Simulation summary

formula & symmetry & case & experiment & method & result \\
\hline
CrP & P-6m2 & - & CrP (Pnma): density = 5.49 g/cm³ (theoretical density) & r2SCAN meta-GGA & distance to the convex hull 180 meV atom⁻¹; cohesive energy per atom 3.83 eV per atom; DOS(E$_{F}$) 0.47 per eV per atom; γ$_{bare}$ 2.20 mJ/(mol K²); D$_{calc}$ 5.70 g/cm³ \\
La$_{3}$Ag$_{3}$In & C2/m & - & - & r2SCAN meta-GGA & distance to the convex hull 75 meV atom⁻¹; cohesive energy per atom 3.58 eV per atom; DOS(E$_{F}$) 1.00 per eV per atom; γ$_{bare}$ 16.52 mJ/(mol K²); D$_{calc}$ 7.21 g/cm³ \\
Sr$_{2}$MgMoO$_{6}$ double perovskite & P2$_{1}$/c & - & - & r2SCAN meta-GGA & constant-volume heat capacity at 50 K 36 J/(mol K); constant-volume heat capacity at 100 K 90 J/(mol K); constant-volume heat capacity at 200 K 160 J/(mol K); constant-volume heat capacity at 298 K 196 J/(mol K); constant-volume heat capacity at 600 K 233 J/(mol K); constant-volume heat capacity at 1000 K 243 J/(mol K) \\
Ti2Co & I4/mmm & at 4 GPa & Ti2Co (Fd-3m): Sommerfeld coefficient = 5.85 mJ/(mol K²) (by heat capacity, on a single crystal) & PBEsol+DMFT & γ 9.381 mJ/(mol K²) \\
W3Sn2 & P-3m1 & - & - & PET-MAD, harmonic, at constant volume, on a structure that the potential relaxed and DFT didn't & harmonic vibrational heat capacity at T = 298 K using a machine-learning force field (MLFF) 119.5 J/(mol K) \\
La$_{5}$ZnGa$_{4}$ & P4/mmm & - & - & r2SCAN meta-GGA & distance to the convex hull 59 meV atom⁻¹; cohesive energy per atom 3.81 eV per atom; DOS(E$_{F}$) 0.76 per eV per atom; γ$_{bare}$ 17.9 mJ/(mol K²); D$_{calc}$ 6.44 g/cm³ \\
Sc$_{3}$Zr$_{2}$Si$_{3}$ & P6$_{3}$/mcm & - & - & r2SCAN meta-GGA & distance to the convex hull 50 meV atom⁻¹; cohesive energy per atom 5.48 eV per atom; DOS(E$_{F}$) 0.84 per eV per atom; γ$_{bare}$ 15.76 mJ/(mol K²); D$_{calc}$ 4.24 g/cm³ \\
MgTiPd$_{2}$ & P4/mmm & - & - & r2SCAN meta-GGA & distance to the convex hull 14 meV atom⁻¹; cohesive energy per atom 4.27 eV per atom; DOS(E$_{F}$) 0.82 per eV per atom; γ$_{bare}$ 7.72 mJ/(mol K²); D$_{calc}$ 7.39 g/cm³ \\
La$_{4}$N$_{2}$S$_{3}$ & C2/m & - & - & r2SCAN+rVV10 & constant-volume heat capacity at 50 K 56.7 J/(mol K); constant-volume heat capacity at 100 K 123.3 J/(mol K); constant-volume heat capacity at 200 K 180.9 J/(mol K); constant-volume heat capacity at 298 K 201.6 J/(mol K); constant-volume heat capacity at 600 K 217.8 J/(mol K); constant-volume heat capacity at 1000 K 222.3 J/(mol K) \\
HfGe$_{2}$MoTe$_{3}$O$_{2}$F$_{16}$ & C2 & - & - & r2SCAN+rVV10, harmonic & upper edge divided by lower edge of the lowest-frequency gap in the r2SCAN phonon spectrum (set to 1 without a gap) 1.03; ZPVE (r²SCAN) 54.7 meV atom⁻¹; S$_{vib}$(298 K, r2SCAN) 675 J/(mol K) \\
CaSnN₂ & R3̄m, rhombohedral & - & - & r2SCAN, quasi-harmonic to first order, at constant pressure, with the electrons' part, if any & C$_{P}$ (r²SCAN, T = 300 K) 80.8 J/(mol K) \\
Gd$_{3}$Ni$_{2}$Pb & Pnma & - & - & PET-OMat, harmonic, on a structure that the potential relaxed and DFT didn't & upper-to-lower edge frequency ratio of the lowest phonon band gap (machine-learning potential, 1 if no gap) 1.04; vibrational zero-point energy calculated with a machine learning force field 17.9 meV atom⁻¹; vibrational entropy at 298 K by a learned potential 277.8 J/(mol K) \\
Sc2CrNi9 & P4/mmm & +1.5% uniaxial strain along [001] & - & PBEsol+DMFT & γ 49.44 mJ/(mol K²) \\
YCo$_{2}$Al$_{5}$ & Immm & - & - & r2SCAN meta-GGA & distance to the convex hull 96 meV atom⁻¹; cohesive energy per atom 4.38 eV per atom; DOS(E$_{F}$) 0.54 per eV per atom; γ$_{bare}$ 10.16 mJ/(mol K²); D$_{calc}$ 4.41 g/cm³ \\
NbAuAl & P-6m2 & - & - & PBEsol+DMFT & γ 5.379 mJ/(mol K²) \\
delafossite LaCuO$_{2}$ & R-3m & - & - & a learned potential, harmonic, on a structure that the potential relaxed and DFT didn't & upper-to-lower edge frequency ratio of the lowest phonon band gap (machine-learning potential, 1 if no gap) 1.08; vibrational zero-point energy calculated with a machine learning force field 51.6 meV atom⁻¹; vibrational entropy at 298 K by a learned potential 106.8 J/(mol K) \\